DFT results

formula, symmetry, case, method, remark, result, expt.
BaPt6B2, P6/mmm, -, r2SCAN, -, heat of formation -0.6 eV atom⁻¹, -
wurtzite gallium nitride, -, carbon at the nitrogen position paired with cadmium at the gallium position, r2SCAN, -, "pairing energy (C_N• + Cd_Ga• ⇌ (C_N–Cd_Ga)••, positive = bound) 1.77 eV; pairing energy (C_N× + Cd_Ga′ ⇌ (C_N–Cd_Ga)′, positive = bound) 0.52 eV; pairing energy (C_N′ + Cd_Ga′ ⇌ (C_N–Cd_Ga)′′, positive = bound) -0.85 eV", -
Au₃Cu, "Pm3̄m, #221", -, MS0, -, atomic volume 15 Å³ per atom, volume 17.07 Å³/atom (diffraction)
PbRhSr, "C2/m, #12", -, r2SCAN, -, atomic volume 27 Å³ per atom, -
CuAl3, P4/mmm, (103) surface, r2SCAN, -, work function Φ 4.2 eV, -
Fm-3m K2Te(110) on P-43m Cu3NbSe4(110), -, -, r2SCAN+rVV10 with HSE06 band edges, -, valence band offset Ev(K₂Te) − Ev(Cu₃NbSe₄) 0.103 eV; conduction band offset Ec(K₂Te) − Ec(Cu₃NbSe₄) 0.736 eV, -
Rb3SbH2, P-1, -, r2SCAN+rVV10, -, energy above the convex hull 26 meV per atom; cohesive energy 2.01 eV atom⁻¹; density ρ 3.29 g/cm³; formation enthalpy with spin-orbit coupling -0.350 eV atom⁻¹, -
CaBiO2Cl, P21/m, -, r2SCAN, without LO-TO splitting, highest Γ-point phonon frequency 592 cm-1, -
NdRh2P2, P4/nmm, "(100) surface, ending in NdRh2P2 over NdRh2P2", r2SCAN, -, outward relaxation of surface Nd atoms relative to the slab center -0.05 Å, -
BrGaGe, "Cmcm, #63", -, r2SCAN+rVV10, -, magnitude of the Ge quadrupole coupling constant 8.62 MHz; Ge NQR frequency ν_NQR (highest line) 1.43 MHz; electric field gradient Vzz at Br -30.1 ×10²¹ V/m²; (Vxx − Vyy)/Vzz at the Br site 0.56; magnitude of the Br quadrupole coupling constant 225 MHz; Br NQR frequency ν_NQR (highest line) 118 MHz, -
CsHg2InCl8, P-1, -, r2SCAN+rVV10, -, electric field gradient Vzz at Cs -9.12 ×10²¹ V/m²; (Vxx − Vyy)/Vzz at the Cs site 0.71; magnitude of the Cs quadrupole coupling constant 0.756 MHz; Cs NQR frequency ν_NQR (highest line) 0.153 MHz; electric field gradient Vzz at In 12.2 ×10²¹ V/m²; (Vxx − Vyy)/Vzz at the In site 0.91, -
Ti6IrBi, Pm-3, +0.5% biaxial strain in the (001) plane, r2SCAN+SOC, -, density of states within about 0.2 eV of the Fermi energy 0.984 states/eV per atom, -
Ta₂Te₆W, "C2/m, #12", -, SG4, -, density of states within about 0.4 eV of the Fermi energy 0.348 states/eV per atom, -
Ag₂Mg₄Rh, "R3̄m, #166", -, r2SCAN, -, unscreened Drude plasma energy 5.62 eV; unscreened plasma energy (minimum over polarisation directions) 4.95 eV; first (lowest) plasmon energy 10.52 eV; plasmonic quality factor −ε1/ε2 at 633 nm 0.69; fraction of incident sunlight absorbed by an opaque specimen 30 %; visible light transmission (VLT) through a 10 nm film 29 %, -
BiSbC3H6Te2Cl2, Pm, -, HSE06 with spin-orbit coupling, -, "conduction-band-edge spin splitting calculated with HSE06 12 meV; CBM k-linear spin-splitting strength (HSE06+SOC) 0.55 eV Å; Rashba character of the spin texture around the conduction band minimum in HSE06 99 %; HSE06 single-axis weight of the spin polarisation at the bottom of the conduction band 52 %; overall proportion of CBM spin polarization along one axis from HSE06 52 %; ΔE_valley (VBM, HSE06) 0.000 meV", -
Mg4Pd5Pt4, I4/m, -, r2SCAN, -, imaginary part of the dielectric constant due to interband transitions at 3 eV 11; imaginary part of the dielectric constant due to interband transitions at 5 eV 5.5, -
Sr₂Cr₂F₁₀·H₂O, "Cmce, #64", -, r2SCAN+U, -, electric field gradient Vzz at O -13.4 ×10²¹ V/m²; (Vxx − Vyy)/Vzz at the O site 0.60; magnitude of the O quadrupole coupling constant 8.29 MHz; O NQR frequency ν_NQR (highest line) 2.34 MHz; electric field gradient Vzz at H 3.22 ×10²¹ V/m²; (Vxx − Vyy)/Vzz at the H site 0.14, -
LaNiP, "P6₃/mmc, #194", -, r2SCAN, -, avg. Bader vol. (La) 20.8 Å^3; avg. Bader vol. (Ni) 15.4 Å^3; avg. Bader vol. (P) 21.3 Å^3, -
BiSSbSe₂, "P3m1, #156", -, LDA, -, atomic volume 26 Å³ per atom, -
Ga₁₂PdTb₄, "Im3̄m, #229", -, r2SCAN, -, C_abs/V of a small sphere in water (400–700 nm) 11 μm²/μm³; C_abs/V of a small sphere in water (700–1350 nm) 3.6 μm²/μm³, -
cubic indium(III) oxide, -, tin at the indium position paired with a vacancy on the indium sublattice, HSE06, the host may rearrange around Sn_In–v_In(+2); shallow levels aren't counted, most positive stable net charge 2 e, -
AsSe₂Te, "P1, #1", -, r2SCAN+rVV10 shifted to the HSE06 gap, -, "calculated E_onset − Eg 0.29 eV; E_onset (direct absorption, α = 10/μm) 2.25 eV; optical absorption coefficient for vertical transitions at a wavelength of 589 nm 7.5 per μm; ideal PCE at 0.5 μm absorber thickness (direct transitions only) 22.4 %", -
C₄CoLi₃, "Immm, #71", -, r2SCAN+rVV10, -, density of states within about 0.2 eV of the Fermi energy 0.106 states/eV per atom; degree of spin polarisation around EF -15.77 %; highest spin moment of any atom 0.423 Bohr magnetons, -
As₃Au₃CuNb, "Cm, #8", -, r2SCAN+rVV10, -, atomic volume 18 Å³ per atom, -
ClInS, "R3m, #160", -, r2SCAN+D3(BJ), -, VRH shear modulus G 10.09 GPa; Young's modulus E in the Hill approximation 26.76 GPa; single-crystal elastic constant C11 66.65 GPa; single-crystal elastic constant C12 22.66 GPa; single-crystal elastic constant C13 11.26 GPa, -
CsBeF3, Pnma, -, HSE06, -, calculated min. direct gap 8.99 eV; calculated electronic band gap Eg with SOC included 8.91 eV, -
Al₃Hf₂Mo, "R3̄m, #166", -, r2SCAN, -, shear elastic modulus 100 GPa; Young's modulus of elasticity 245 GPa; Poisson's ratio σ 0.22; density ρ 8.47 g/cm³; modulus of hydrostatic compression 147 GPa; A^U 0.13, -
C₁₆H₁₄, "C2/c, #15", -, r2SCAN+rVV10, -, energy above the convex hull 510 meV per atom; cohesive energy 4.84 eV atom⁻¹; density ρ 1.44 g/cm³, -
LaAu2Sn2, P21/m, -, LDA, doubtful: it includes the strain energy of another functional's geometry, heat of formation -0.7 eV atom⁻¹, -
ScY, "Pmma, #51", -, r2SCAN, -, N(EF) 0.84 per eV per atom, -
AgGaSe₄Sn, "I4̄, #82", -, r2SCAN with spin–orbit coupling, -, VB split-off energy 0.28 eV; spin-orbit-induced spin splitting in the valence band 0.00 meV; spin splitting ΔCB 0.00 meV; conduction band spin splitting parameter αc 0.11 eV Å, -
Mg₃Y₂Zn₂, "C2/m, #12", -, r2SCAN, -, "ε′(633 nm) -8.2; optical dielectric constant (imaginary part, 633 nm) 12", -